composition & method & cell volume V [Å³] \\
\hline
Tm (hcp, P63/mmc, 2 atoms per cell, 298 K) & experiment & 60.34 \\
Ba (bcc, Im-3m, 2 atoms per cell) & experiment & 126.5 \\
HgIn2S4 (Fd-3m, 56 atoms per cell) & experiment & 1264 \\
C3H6N5Cl (P-1, 30 atoms per cell, 293 K, diffraction) & experiment & 310.8 \\
ScFe6Ge4 (R-3m, hexagonal axes, Z = 3, X-ray diffraction) & experiment & 447 \\
Ga2Gd3 (Ga2Gd3 type, I4/mcm, Z = 16) & experiment & 2050 \\
CuH4C5SN3 (P21, Z = 2, 293 K, diffraction) & experiment & 338.3 \\
UAu2 (P-3m1, Z = 1, diffraction) & experiment & 60.9 \\
C10H3Br2Cl2IN2 (P1, 40 atoms per cell, 110 K, diffraction) & experiment & 668.3 \\
CaTiO3 (orthorhombic GdFeO3-type perovskite, Pnma, 20 atoms per cell, single crystal, 300 K, Pbnm setting, single-crystal X-ray diffraction) & experiment & 223.8 \\
Na2MgScF7 (Imma, 44 atoms per cell, powder) & experiment & 578 \\
BaTiOF4 (Pbcm, 28 atoms per cell, diffraction) & experiment & 392.5 \\
TaNiTe5 (Cmcm, 28 atoms per cell, X-ray diffraction) & experiment & 731.5 \\
Cs2CoF6 (Fm-3m, 36 atoms per cell, diffraction) & experiment & 708.3 \\
Na2MgC2O6 (R-3, hexagonal axes, Z = 3, diffraction) & experiment & 347 \\
LiYSi (P-62m, 9 atoms per cell, X-ray diffraction) & experiment & 179.9 \\
CdPd3O4 (NaxPt3O4 type, Pm-3n, Z = 2) & experiment & 189.2 \\
Tl4HgI6 (P4/mnc, 22 atoms per cell, diffraction) & experiment & 826.2 \\
YB2C2 (P4/mbm, Z = 2, powder X-ray diffraction) & experiment & 102 \\
CSeN (P212121, Z = 8, 125 K, diffraction) & experiment & 508 \\
Na3MgCl(CO3)2 (northupite, Fd-3, Z = 16) & experiment & 2791 \\
CdGeP2 (chalcopyrite, I-42d, Z = 4, 298 K) & experiment & 355 \\
K2Pd(OH)6 (R-3, hexagonal axes, Z = 3, X-ray diffraction) & experiment & 449.1 \\
CeO2 (Fm-3m, Z = 4, powder, 293 K) & experiment & 158.4 \\
Nd3TiSb5 (P63/mcm, 18 atoms per cell, 295 K, diffraction) & experiment & 469.4 \\
ZnSiO3 (Pbca, 80 atoms per cell, diffraction) & experiment & 873.1 \\
LiGaO2 (beta, orthorhombic, Pna21, 16 atoms per cell, Pna2_1 setting, X-ray powder diffraction) & experiment & 172.9 \\
FeCO3 (R-3c, hexagonal axes, Z = 6, diffraction) & experiment & 293.2 \\
MnVAgO4 (Pnma, 28 atoms per cell, single crystal, single-crystal X-ray diffraction) & experiment & 346.5 \\
InTe (tetragonal, I4/mcm, Z = 8) & experiment & 512.9 \\
Cu2Mg (C15 Cu2Mg type, Fd-3m, 24 atoms per cell) & experiment & 347 \\
Ba2NaReO6 (ordered perovskite, Fm-3m, Z = 4) & experiment & 567.3 \\